Calculated properties

In the lab, unstrained KH (Fm-3m) shows a volume of 23.15 Å³/atom (diffraction). CsCl-type potassium hydride ((001) in-plane biaxial strain of -2.4%) was studied in PBE0, where its mean atomic volume equals 18.5 Å³ per atom.

Mn$_4$FePtNi$_4$ (P4mm) ((001) in-plane biaxial strain of +1.6%) was studied in PET-OMat-S (machine-learned potential) (remark: doubtful: it relaxed to a cell whose proportions differ from the given one's by over 8%), where its mean atomic volume equals 12.7 Å³ per atom.

InIrSe$_3$ (C2/m) was studied in r2SCAN meta-GGA, where its mean atomic volume equals 23.2 Å³ per atom.

Within r2SCAN+rVV10, Ba$_2$YS$_3$ (C2/m) is found to have a mean atomic volume of 27.7 Å³ per atom.

Nb$_2$CuAl$_3$ (R$\bar{3}$m) was studied in r2SCAN+D3(BJ)-ATM, where its mean atomic volume equals 14.9 Å³ per atom.

Within rVV10, ordered Al$_{0.5}$Ga$_{0.5}$Se (Cm) is found to have a mean atomic volume of 25.8 Å³ per atom.

Within r2SCAN meta-GGA, TiAu2Zn6 (C2/m) is found to have a mean atomic volume of 15.5 Å³ per atom.

Within r2SCAN meta-GGA, SrCa2F6 (P-3m1) is found to have a mean atomic volume of 14.3 Å³ per atom.

Within r2SCAN meta-GGA, PtSi$_2$ (Pnnm) is found to have a mean atomic volume of 16.0 Å³ per atom.

Sr$_2$Ag$_2$Sn$_3$ (Cmcm) was studied in r2SCAN meta-GGA, where its mean atomic volume equals 27.6 Å³ per atom.

Within r2SCAN meta-GGA, Na$_5$Eu$_4$Si$_4$O$_{16}$F (I$\bar{4}$) is found to have a mean atomic volume of 12.6 Å³ per atom.

Within r2SCAN meta-GGA, Na$_5$Am$_3$O$_8$ (R$\bar{3}$m) is found to have a mean atomic volume of 14.1 Å³ per atom.

Within r2SCAN meta-GGA, MgRh4Sn2 (R-3m) is found to have a mean atomic volume of 16.7 Å³ per atom.

Within r2SCAN meta-GGA, Ca$_2$LaZn$_2$Ga$_2$ (R$\bar{3}$m) is found to have a mean atomic volume of 26.2 Å³ per atom.

Within PET-OMat-S+D3(BJ) (machine-learned potential), CdHg$_3$Zn$_4$Te$_8$ (P3m1) is found to have a mean atomic volume of 31.5 Å³ per atom.

Within PET-MAD-S 1.6 (machine-learned potential), CaTiPt2Al (I-4m2) is found to have a mean atomic volume of 19.4 Å³ per atom.